Computed values

Compound & Symmetry & Case & expt. & Theory & Remark & Result \\
\hline
V2O5 & C2/m & electrons & - & r2SCAN + spin-orbit coupling & - & S at carrier concentration 1e+18 cm⁻³ and T = 300 K -631 μV/K; S at carrier concentration 1e+19 cm⁻³ and T = 300 K -433 μV/K; S at carrier concentration 1e+20 cm⁻³ and T = 300 K -241 μV/K; S at carrier concentration 1e+21 cm⁻³ and T = 300 K -90 μV/K \\
RbAuO$_2$ & Cmcm, no. 63 & - & volume = 20.89 Å³/atom (diffraction) & DFT (r2SCAN) & - & V/N 22 Å^3/atom \\
Mn2Pd3 & I4/mmm & - & - & DFT (r2SCAN) & - & G 63.1 GPa; E 166 GPa; Poisson's coefficient ν 0.31; crystal density 9.65 g/cm³; bulk modulus 147 GPa; universal anisotropy 1.0 \\
Ca2ZrTiN4 & P4mm & - & - & DFT (r2SCAN) & without LO-TO splitting & highest-frequency Γ mode without LO–TO splitting 834 1/cm \\